VIr (space group Cmmm); r2SCAN; volume 13.7 Å³/atom; vs expt.: VIr (P4/mmm): volume 14.00 Å³/atom (diffraction)
rhombohedral MgGe3Se6 (space group R3); r2SCAN+rVV10; energy of formation -0.48 eV/atom
orthorhombic Zr3Hf6N (space group Cmc21); r2SCAN; shear modulus 66.9 GPa; Young's modulus 169 GPa; Poisson ratio 0.26; density 10.8 g/cm³; hydrostatic bulk modulus 117 GPa; universal anisotropy index 0.01
orthorhombic In2ZnAg (space group Amm2); r2SCAN; elastic constant (C11) 81.8 GPa; elastic constant (C12) 45.3 GPa; elastic constant (C13) 52.7 GPa; elastic constant (C22) 59.6 GPa; elastic constant (C23) 52.8 GPa; elastic constant (C33) 114 GPa
hexagonal perovskite Nb4Ba5O15; PBE; volume 14.7 Å³/atom; vs expt.: volume 14.28 Å³/atom (298 K, diffraction)
CaCu3Rh4O12 (space group Im-3); r2SCAN; wavelength (dip in reflectance) 470 nm; reflectance (dip in reflectance) 28 %
rhombohedral ZnCd4STe4 (space group R3m); r2SCAN+SOC; volume 31.8 Å³/atom
trigonal Bi2UO6 (space group P-3m1), (11-20) face, 7.7 Å thick; HSE06; surface energy 0.34 J/m2